formula, symmetry, system, functional, remark, result, lab value
orthorhombic magnesium ferrite, No. 63, for T = 300 K, r²SCAN+U, -, lattice thermal conductivity 5.0 W/mK; κ_lat without phonon-isotope scattering 5.0 W/mK; κ_lat (grain size 100 nm) 4.0 W/mK; thermal diffusivity of the lattice 1.5 mm²/s; ρc_v 3.30 MJ/(m³ K); anharmonic phonon linewidth as a percentage of phonon frequency (weighted by heat capacity) 5.7, -
güggenite (Cu2MgO3), -, for T = 300 K, r2SCAN meta-GGA, -, lattice contribution to the thermal conductivity parallel to a 22 W/mK; lattice thermal conductivity along [010] 18 W/mK; κL along c 13 W/mK, -
trigonal BaZnBe2(BO3)2F2, No. 147, for T = 300 K, r2SCAN meta-GGA, -, lattice thermal conductivity 4.8 W/mK; κ_lat without phonon-isotope scattering 4.9 W/mK; κ_lat (grain size 100 nm) 3.7 W/mK; thermal diffusivity of the lattice 1.9 mm²/s; ρc_v 2.61 MJ/(m³ K); anharmonic phonon linewidth as a percentage of phonon frequency (weighted by heat capacity) 2.2, -
rhombohedral magnesium zirconium trioxide, No. 148, for T = 300 K, r2SCAN meta-GGA, -, lattice thermal conductivity 8.8 W/mK; κ_lat without phonon-isotope scattering 8.9 W/mK; κ_lat (grain size 100 nm) 5.2 W/mK; thermal diffusivity of the lattice 3.2 mm²/s; ρc_v 2.73 MJ/(m³ K); anharmonic phonon linewidth as a percentage of phonon frequency (weighted by heat capacity) 1.9, -
orthorhombic PtGeSe, No. 29, for T = 300 K, r2SCAN meta-GGA, -, lattice contribution to the thermal conductivity parallel to a 16 W/mK; lattice thermal conductivity along [010] 12 W/mK; κL along c 17 W/mK, -
orthorhombic La3InS6, No. 18, for T = 600 K, r2SCAN meta-GGA, -, lattice contribution to the thermal conductivity parallel to a 0.82 W/mK; lattice thermal conductivity along [010] 0.73 W/mK; κL along c 1.3 W/mK, -
Lu2SiO5, P21/c, at 300 K, r2SCAN meta-GGA, -, lattice thermal conductivity 3.8 W/mK; κ_lat without phonon-isotope scattering 3.8 W/mK; κ_lat (grain size 100 nm) 2.6 W/mK; thermal diffusivity of the lattice 1.5 mm²/s; ρc_v 2.46 MJ/(m³ K); anharmonic phonon linewidth as a percentage of phonon frequency (weighted by heat capacity) 2.0, "Lu2SiO5 (monoclinic C, C2/c): thermal conductivity 5.3 W/(m K) (single crystal)"
Ca6VN5, P63/mcm, at 300 K, r2SCAN meta-GGA, -, lattice contribution to the thermal conductivity parallel to a 2.9 W/mK; lattice thermal conductivity along [010] 2.9 W/mK; κL along c 4.2 W/mK, -
Cd2ZnS3, Imm2, at 300 K, r2SCAN meta-GGA, -, lattice contribution to the thermal conductivity parallel to a 11 W/mK; lattice thermal conductivity along [010] 9.2 W/mK; κL along c 10 W/mK, -
AgMgPt2O6, Cmmm, at 600 K, r2SCAN meta-GGA, -, lattice thermal conductivity 7.9 W/mK; κ_lat without phonon-isotope scattering 8.0 W/mK; κ_lat (grain size 100 nm) 5.7 W/mK; thermal diffusivity of the lattice 2.4 mm²/s; ρc_v 3.31 MJ/(m³ K); anharmonic phonon linewidth as a percentage of phonon frequency (weighted by heat capacity) 4.0, -
tetragonal La2SeSF2, No. 99, for T = 600 K, r2SCAN meta-GGA, -, lattice thermal conductivity 1.7 W/mK; κ_lat without phonon-isotope scattering 1.7 W/mK; κ_lat (grain size 100 nm) 1.5 W/mK; thermal diffusivity of the lattice 0.85 mm²/s; ρc_v 2.05 MJ/(m³ K); anharmonic phonon linewidth as a percentage of phonon frequency (weighted by heat capacity) 5.7, -
rhombohedral Sc2GeBr2, No. 166, for T = 600 K, r²SCAN+rVV10, -, lattice thermal conductivity 3.0 W/mK; κ_lat without phonon-isotope scattering 3.1 W/mK; κ_lat (grain size 100 nm) 2.5 W/mK; thermal diffusivity of the lattice 1.8 mm²/s; ρc_v 1.66 MJ/(m³ K); anharmonic phonon linewidth as a percentage of phonon frequency (weighted by heat capacity) 3.0, -
cubic SrLa2O4, No. 227, for T = 600 K, r2SCAN meta-GGA, -, lattice thermal conductivity 3.9 W/mK; κ_lat without phonon-isotope scattering 3.9 W/mK; κ_lat (grain size 100 nm) 2.5 W/mK; thermal diffusivity of the lattice 1.9 mm²/s; ρc_v 2.04 MJ/(m³ K); anharmonic phonon linewidth as a percentage of phonon frequency (weighted by heat capacity) 5.9, -
rhombohedral CaBiO3, No. 146, for T = 300 K, r2SCAN meta-GGA, -, lattice thermal conductivity 3.6 W/mK; κ_lat without phonon-isotope scattering 3.6 W/mK; κ_lat (grain size 100 nm) 2.3 W/mK; thermal diffusivity of the lattice 1.6 mm²/s; ρc_v 2.32 MJ/(m³ K); anharmonic phonon linewidth as a percentage of phonon frequency (weighted by heat capacity) 3.0, -
hexagonal CsDyS2, No. 194, for T = 300 K, r²SCAN+rVV10, -, lattice contribution to the thermal conductivity parallel to a 4.8 W/mK; lattice thermal conductivity along [010] 4.8 W/mK; κL along c 2.6 W/mK, -
monoclinic ScSe2, No. 12, for T = 600 K, r2SCAN meta-GGA, -, lattice contribution to the thermal conductivity parallel to a 1.4 W/mK; lattice thermal conductivity along [010] 3.6 W/mK; κL along c 3.2 W/mK, -
Ruddlesden-Popper bilayer calcium ruthenate, -, for T = 300 K, r2SCAN meta-GGA, -, lattice thermal conductivity 5.8 W/mK; κ_lat without phonon-isotope scattering 5.9 W/mK; κ_lat (grain size 100 nm) 4.0 W/mK; thermal diffusivity of the lattice 2.1 mm²/s; ρc_v 2.76 MJ/(m³ K); anharmonic phonon linewidth as a percentage of phonon frequency (weighted by heat capacity) 1.8, -
cubic NiCu3, No. 221, for T = 600 K, r2SCAN meta-GGA, "metallic, and in good metals electrons carry most of the heat; by r2SCAN, their part is 240 W/(m K) at 300 K; the lattice part leaves out scattering by electrons, so may be too high", lattice thermal conductivity 7.9 W/mK; κ_lat without phonon-isotope scattering 8.0 W/mK; κ_lat (grain size 100 nm) 7.2 W/mK; thermal diffusivity of the lattice 2.2 mm²/s; ρc_v 3.66 MJ/(m³ K); anharmonic phonon linewidth as a percentage of phonon frequency (weighted by heat capacity) 2.9, -
ZnAs, Pbca, at 300 K, r2SCAN meta-GGA, -, lattice thermal conductivity 3.3 W/mK; κ_lat without phonon-isotope scattering 3.3 W/mK; κ_lat (grain size 100 nm) 1.9 W/mK; thermal diffusivity of the lattice 1.6 mm²/s; ρc_v 2.03 MJ/(m³ K); anharmonic phonon linewidth as a percentage of phonon frequency (weighted by heat capacity) 3.9, "thermal conductivity 2 W/(m K) (295 K, total conductivity measured at 2-400 K)"
3R-moly disulfide, No. 160, for T = 300 K, r²SCAN+rVV10, -, lattice thermal conductivity 68 W/mK; κ_lat without phonon-isotope scattering 80 W/mK; κ_lat (grain size 100 nm) 27 W/mK; thermal diffusivity of the lattice 35 mm²/s; ρc_v 1.92 MJ/(m³ K); anharmonic phonon linewidth as a percentage of phonon frequency (weighted by heat capacity) 0.20, "MoS2 (P63/mmc): thermal conductivity 50 W/(m K) (multilayer, approximate)"
monoclinic K2CaZrSe4, No. 10, for T = 300 K, r²SCAN+rVV10, -, lattice contribution to the thermal conductivity parallel to a 2.8 W/mK; lattice thermal conductivity along [010] 3.7 W/mK; κL along c 2.2 W/mK, -
orthorhombic diyttrium tritelluride, No. 70, for T = 600 K, r²SCAN+rVV10, -, lattice thermal conductivity 1.5 W/mK; κ_lat without phonon-isotope scattering 1.5 W/mK; κ_lat (grain size 100 nm) 1.0 W/mK; thermal diffusivity of the lattice 1.2 mm²/s; ρc_v 1.19 MJ/(m³ K); anharmonic phonon linewidth as a percentage of phonon frequency (weighted by heat capacity) 2.3, -
tetragonal Sr2MgRhO6, No. 87, for T = 300 K, r2SCAN meta-GGA, -, lattice contribution to the thermal conductivity parallel to a 2.5 W/mK; lattice thermal conductivity along [010] 2.5 W/mK; κL along c 2.7 W/mK, -
orthorhombic iron orthotantalate, No. 60, for T = 300 K, r²SCAN+U, -, lattice contribution to the thermal conductivity parallel to a 5.7 W/mK; lattice thermal conductivity along [010] 6.3 W/mK; κL along c 6.9 W/mK, -
Ca3Mn2Si4O14, C2/c, at 300 K, r²SCAN+U, -, lattice contribution to the thermal conductivity parallel to a 2.0 W/mK; lattice thermal conductivity along [010] 2.1 W/mK; κL along c 1.7 W/mK, -
Nd2Sn2O7, Fd-3m, at 300 K, r2SCAN meta-GGA, -, lattice thermal conductivity 5.7 W/mK; κ_lat without phonon-isotope scattering 5.7 W/mK; κ_lat (grain size 100 nm) 3.1 W/mK; thermal diffusivity of the lattice 2.4 mm²/s; ρc_v 2.40 MJ/(m³ K); anharmonic phonon linewidth as a percentage of phonon frequency (weighted by heat capacity) 2.6, -
Rb4CaBr6, R-3c, at 300 K, r²SCAN+rVV10, -, lattice contribution to the thermal conductivity parallel to a 0.33 W/mK; lattice thermal conductivity along [010] 0.33 W/mK; κL along c 0.48 W/mK, -
LaSiO3F, P-62c, at 600 K, r2SCAN meta-GGA, -, lattice contribution to the thermal conductivity parallel to a 1.4 W/mK; lattice thermal conductivity along [010] 1.4 W/mK; κL along c 1.3 W/mK, -
YScSe3, R3, at 600 K, r²SCAN+rVV10, -, lattice thermal conductivity 1.7 W/mK; κ_lat without phonon-isotope scattering 1.7 W/mK; κ_lat (grain size 100 nm) 1.3 W/mK; thermal diffusivity of the lattice 1.1 mm²/s; ρc_v 1.54 MJ/(m³ K); anharmonic phonon linewidth as a percentage of phonon frequency (weighted by heat capacity) 3.4, -
RuP2O7, P-1, at 600 K, r2SCAN meta-GGA, -, lattice thermal conductivity 3.8 W/mK; κ_lat without phonon-isotope scattering 3.8 W/mK; κ_lat (grain size 100 nm) 3.0 W/mK; thermal diffusivity of the lattice 1.3 mm²/s; ρc_v 2.81 MJ/(m³ K); anharmonic phonon linewidth as a percentage of phonon frequency (weighted by heat capacity) 2.9, -
MgTe, Fm-3m, at 300 K, r²SCAN+rVV10, -, lattice thermal conductivity 5.2 W/mK; κ_lat without phonon-isotope scattering 5.3 W/mK; κ_lat (grain size 100 nm) 2.8 W/mK; thermal diffusivity of the lattice 3.4 mm²/s; ρc_v 1.53 MJ/(m³ K); anharmonic phonon linewidth as a percentage of phonon frequency (weighted by heat capacity) 7.0, -
tetragonal SnGeSi2, No. 122, for T = 600 K, r2SCAN meta-GGA, -, lattice contribution to the thermal conductivity parallel to a 26 W/mK; lattice thermal conductivity along [010] 26 W/mK; κL along c 23 W/mK, -